Values from experiment

composition, source, conventional cell volume [Å³]
"ZnS (wurtzite, P63mc, 4 atoms per cell)", measured, 80.74
"TmBRh3 (Pm-3m, 5 atoms per cell, diffraction)", measured, 71.22
"Rb2SiF6 (K2PtCl6 type, Fm-3m, Z = 4)", measured, 603.4
"SiNi2 (Pnma, 12 atoms per cell, diffraction)", measured, 130.5
"Ti6O (P-31m, 7 atoms per cell, diffraction)", measured, 108
"Mg2Ge (fluorite type (C1), Fm-3m, Z = 4)", measured, 261.2
"Na3B20 (Cmmm, 46 atoms per cell, diffraction)", measured, 442.4
"CsVCl3 (P63/mmc, 10 atoms per cell, diffraction)", measured, 272.8
"Gd2InGe2 (P4/mbm, 10 atoms per cell, single crystal, 120 K, single-crystal X-ray diffraction)", measured, 227.8
"Co2Nb (MgCu2 type, Fd-3m, Z = 8)", measured, 311.3
"Mn2GaC (P63/mmc, Z = 2)", measured, 91.41
"Sr2Ga2H2OF10 (Cmce, Z = 8, 295 K, diffraction)", measured, 1636
"NaGdS2 (R-3m, hexagonal axes, 12 atoms per cell, powder, diffraction)", measured, 279.2
"BaV2P4O14 (C2/c, Z = 4, diffraction)", measured, 1051
"YbB6 (D2_1 (CaB6 type), Pm-3m, 7 atoms per cell)", measured, 70.44
"C11H9N3O (P-1, Z = 2, 120 K, diffraction)", measured, 459.4